Simulation summary

brannerite-type ThTi2O6 by r2SCAN+rVV10 => bulk modulus K 164 GPa
C6H14Cl2N8Sn (P21/c) by r2SCAN+rVV10 => mean atomic volume 11 Å³ per atom [measured: volume 11.27 Å³/atom (293 K, diffraction)]
InSb(110) on top of Pb2O3(100) by r2SCAN+rVV10 with HSE06 band edges => hole barrier from the film into the substrate 1.85 eV, electron barrier from the substrate into the film -0.04 eV
BaMg2Al2N4 (Cm, No. 8) by r2SCANh => static dielectric constant ε_0 14
ZrNiRh2 (P4/mmm, No. 123) by DFT-r2SCAN => magnetic moment at the Zr site -0.09 Bohr magnetons, magnetic moment at the Ni site 0.66 Bohr magnetons, magnetic moment at the Rh site 0.29 Bohr magnetons
amorphous Ga30Se70 by r2SCAN+rVV10 (remark: a learned potential made the glass) => mass density 4.59 g/cm^3
Rb6O(AsO4)Cl (F-43m) by r2SCAN+rVV10 => energy above the convex hull 67 meV atom⁻¹, cohesion energy 3.54 eV atom⁻¹, ρ 3.45 g/cm^3
Pd5InSe (P4/mmm, No. 123) by DFT-r2SCAN => interband imaginary permittivity ε″ at 3 eV 10, interband imaginary permittivity ε″ at 5 eV 5.4
C10H13IO5S (P-1, No. 2) by r2SCAN+rVV10 => mean atomic volume 10 Å³ per atom
NiCrF6 (R-3) by DFT-HSE06 => lowest optical-branch frequency at the BZ center (negative for an imaginary mode) 113.1 cm⁻¹
K2LiBO3 (C2, No. 5) by DFT-r2SCAN => bulk modulus K 49 GPa
beta-K2Te2 (P6_3/mmc, No. 194) by DFT-HSE06 => theoretical E_g^dir 1.45 eV, theoretical band gap including spin-orbit coupling 1.18 eV, theoretical direct band gap with SOC 1.18 eV
In2GeS4 (Pnma, No. 62), point defect Ga_Ge by DD-RSH-CAM => (+1/0) thermodynamic transition level above the valence band edge 0.87 eV, (+1/0) thermodynamic transition level below the conduction band edge 0.56 eV, (0/-1) thermodynamic transition level above the valence band edge 0.98 eV, (0/-1) thermodynamic transition level below the conduction band edge 0.45 eV
Yb2AmTaO6 (P2_1/c, No. 14) by DFT-r2SCAN => magnetization 0.51 T, P(E_F) 100 %
C24H30N8O6S2 (P-1, No. 2) by r2SCAN+rVV10 => ΔH_f -0.2 eV atom⁻¹
RbVF3 (Pm-3m, No. 221) by r2SCAN+U and HSE06 => highest infrared-active longitudinal optical mode frequency 524 cm⁻¹
Tl3BS3 (P2_1/m, No. 11) by DFT-r2SCAN => Pugh ratio (K/G) 2.63, longitudinal sound velocity v_L 1.98 km/s, shear-wave speed c_s 0.99 km/s, average elastic wave velocity v_m 1.12 km/s, Θ_D 112 K, minimum lattice contribution to the thermal conductivity 0.25 W/mK
FeCo2Ga4 (I4/mmm, No. 139) by r2SCAN + SOC => μ_orb of Co (spins ∥ c) 0.051 Bohr magnetons, m_orb(Co) for M ∥ a 0.047 Bohr magnetons
Zn3Al2SeS5 (R3, No. 146) by DFT-r2SCAN => elastic modulus c11 86.3 GPa, elastic modulus c12 33.2 GPa, elastic modulus c13 31.1 GPa, elastic modulus c33 125 GPa, elastic modulus c44 27.2 GPa, elastic modulus c14 0.2 GPa
KAl(CO3)(OH)2 (Cmcm) by DFT-r2SCAN => energy above the convex hull 0.0 meV atom⁻¹, cohesion energy 5.09 eV atom⁻¹, ρ 2.51 g/cm^3
AgMnV2O7 (C2, No. 5) by r2SCAN+U => mean Mn spin magnetic moment including the spin polarization it induces 4 Bohr magnetons
Rb3Sm2TmTe6 (C2/m, No. 12) by r2SCAN+rVV10 shifted to the HSE06 gap (remark: 4f levels left out) => theoretical energy difference ΔE (absorption onset minus band gap) 0.88 eV, photon energy at which the direct absorption coefficient reaches 10 μm⁻¹ 2.89 eV, direct contribution to the absorption coefficient at 589 nm 0.00 per μm, η_max of an ideal 0.5 μm thick solar cell (direct transitions only) 4.7 %
2H-YCuO2 (P6_3/mmc, No. 194) by DFT-r2SCAN => hole effective mass m_h* in the (001) plane 2.6 m_0, m_h* (∥ c) 12 m_0
Cu2InSn (Amm2) by DFT-r2SCAN => volume-normalised absorption cross-section of a small spherical particle in water over 400–700 nm 10 μm²/μm³, volume-normalised absorption cross-section of a small spherical particle in water over 700–1350 nm 2.4 μm²/μm³